Computed values

DFT-r2SCAN gives monoclinic CaBiS₂Br [C2/m, #12] ((010) in-plane biaxial strain of +3%) (remark: without LO-TO splitting) a maximum zone-center phonon frequency (no LO-TO splitting) of 301 cm-1.

CHGNet 0.3.0 (machine-learned potential) gives Sc2NiInO6 [R3] (remark: without LO-TO splitting) a maximum zone-center phonon frequency (no LO-TO splitting) of 548 cm-1.

DFT-r2SCAN predicts that monoclinic TaNbGe₃As [Cm, #8] (remark: without LO-TO splitting) has a maximum zone-center phonon frequency (no LO-TO splitting) of 264 cm-1.

PET-OMat-S (machine-learned potential) gives monoclinic AlGaTe₃ [Cc, #9] ((100) in-plane biaxial strain of +2%, no out-of-plane cell relaxation) (remark: without LO-TO splitting) a maximum zone-center phonon frequency (no LO-TO splitting) of 318 cm-1.

DFT-r2SCAN predicts that hexagonal TiS [P6̄m2, #187] (remark: without LO-TO splitting) has a maximum zone-center phonon frequency (no LO-TO splitting) of 377 cm-1.

optPBE-vdW gives L21 TiRu₂Sn (remark: without LO-TO splitting) a maximum zone-center phonon frequency (no LO-TO splitting) of 217 cm-1.

DFT-HSE06 predicts that cubic Ag₇Sn [Fm3̄m, #225] ((111) in-plane biaxial strain of +0.5%) (remark: without LO-TO splitting) has a maximum zone-center phonon frequency (no LO-TO splitting) of 157 cm-1.

r²SCAN+rVV10 gives C4H16I4N2O2Sn [P21/c] (remark: has imaginary modes; without LO-TO splitting) a maximum zone-center phonon frequency (no LO-TO splitting) of 3626 cm-1.

DFT-r2SCAN gives Cd3Zn3S5Te [P3m1] (remark: without LO-TO splitting) a maximum zone-center phonon frequency (no LO-TO splitting) of 332 cm-1.

DFT-PBEsol predicts that TaW2Mo3 [P4/mmm] (remark: without LO-TO splitting) has a maximum zone-center phonon frequency (no LO-TO splitting) of 262 cm-1.

DFT (LDA) gives hcp Ru [P63/mmc] (+3% uniaxial strain along [11-20]) (remark: without LO-TO splitting) a maximum zone-center phonon frequency (no LO-TO splitting) of 271 cm-1.

CHGNet 0.3.0+D3(BJ) (machine-learned potential) predicts that cubic BN [F4̄3m, #216] (shear strain of +4.5% between the [110] and [001] directions) (remark: without LO-TO splitting) has a maximum zone-center phonon frequency (no LO-TO splitting) of 818 cm-1. In experiments on unstrained BN (zinc blende, F-43m), the highest zone-centre phonon is 1055 cm⁻¹ (UV Raman).